Computed values

* tetragonal CsMnIn<sub>2</sub>Cl<sub>5</sub> (space group I4/mcm, #140): r2SCAN+U+rVV10 T<sub>N</sub> 3.9 K, mean-field ordering temperature 5.4 K, θ<sub>CW</sub> -5.4 K, magnon bandwidth 0.56 meV, spin-wave velocity along the fastest direction 0.37 km/s, minimum spin-wave velocity 0.29 km/s
* tetragonal K<sub>2</sub>MnCl<sub>2</sub>F<sub>2</sub> (space group I4/mmm, #139): r2SCAN+U T<sub>N</sub> 25 K, mean-field ordering temperature 61 K, θ<sub>CW</sub> -64 K, magnon bandwidth 6.3 meV, spin-wave velocity along the fastest direction 2.9 km/s
* Cs2TlFeF6 (space group Fm-3m): r2SCAN+U T<sub>N</sub> 7.7 K, mean-field ordering temperature 11 K, θ<sub>CW</sub> -17 K, magnon bandwidth 1.4 meV
* Pt3IrO8 (space group P63mc): r2SCAN T<sub>N</sub> 53 K, mean-field ordering temperature 68 K, θ<sub>CW</sub> -25 K, magnon bandwidth 41 meV, spin-wave velocity along the fastest direction 16 km/s
* monoclinic CsNiMnCl<sub>6</sub> (space group C2, #5): r2SCAN+U+rVV10 T<sub>N</sub> 5.1 K, mean-field ordering temperature 22 K, θ<sub>CW</sub> 5.7 K, magnon bandwidth 7.5 meV, spin-wave velocity along the fastest direction 0.54 km/s
* monoclinic SrOsO<sub>3</sub> (space group C2/m, #12): r2SCAN T<sub>N</sub> 52 K, mean-field ordering temperature 436 K, θ<sub>CW</sub> -370 K
* gillespite-type CaCrSi<sub>4</sub>O<sub>10</sub>: r2SCAN+U T<sub>N</sub> 0.76 K, mean-field ordering temperature 1.1 K, θ<sub>CW</sub> -1.6 K, magnon bandwidth 0.16 meV, spin-wave velocity along the fastest direction 0.087 km/s, minimum spin-wave velocity 0.07 km/s
* orthorhombic AgPdPtO<sub>4</sub> (space group Imma, #74): r2SCAN T<sub>N</sub> 32 K, mean-field ordering temperature 44 K, θ<sub>CW</sub> -11 K, magnon bandwidth 33 meV, spin-wave velocity along the fastest direction 10 km/s, minimum spin-wave velocity 6.2 km/s
* cubic KMnF<sub>3</sub>: r2SCAN+U T<sub>N</sub> 87 K, mean-field ordering temperature 123 K, θ<sub>CW</sub> -134 K, magnon bandwidth 13 meV, spin-wave velocity along the fastest direction 4.7 km/s; vs observed: Néel temperature 88.3 K (single crystal, magnetic torsion), Curie-Weiss temperature -158 K (single crystal, Curie-Weiss fit above 200 K, magnetic susceptibility)
* MgCoSi2O6 (space group C2/c): r2SCAN+U T<sub>N</sub> 12 K, mean-field ordering temperature 21 K, θ<sub>CW</sub> 12 K, magnon bandwidth 6.6 meV, spin-wave velocity along the fastest direction 0.70 km/s, minimum spin-wave velocity 0.55 km/s
* MnTiO<sub>3</sub>-II: r2SCAN+U T<sub>N</sub> 26 K, mean-field ordering temperature 51 K, θ<sub>CW</sub> -123 K, magnon bandwidth 5.4 meV, spin-wave velocity along the fastest direction 1.7 km/s, minimum spin-wave velocity 0.82 km/s; vs observed: Néel temperature 24 K (II), Curie-Weiss temperature -175 K (II, high-pressure modification, magnetic susceptibility); MnTiO3 (R-3): highest magnon energy 10.7 meV (at 2 K, by inelastic neutron scattering)
* monoclinic La<sub>2</sub>AgPtO<sub>6</sub> (space group C2/m, #12): r2SCAN T<sub>N</sub> 56 K, mean-field ordering temperature 98 K, θ<sub>CW</sub> 41 K, magnon bandwidth 88 meV, spin-wave velocity along the fastest direction 24 km/s